Calculated properties

We ran hybrid DFT (HSE06) on 27R-SiC and found that its cell volume per atom is 10 Å³ per atom. Experiment gives SiC (R3m) a volume of 10.34 Å³/atom (27-layer polytype, diffraction).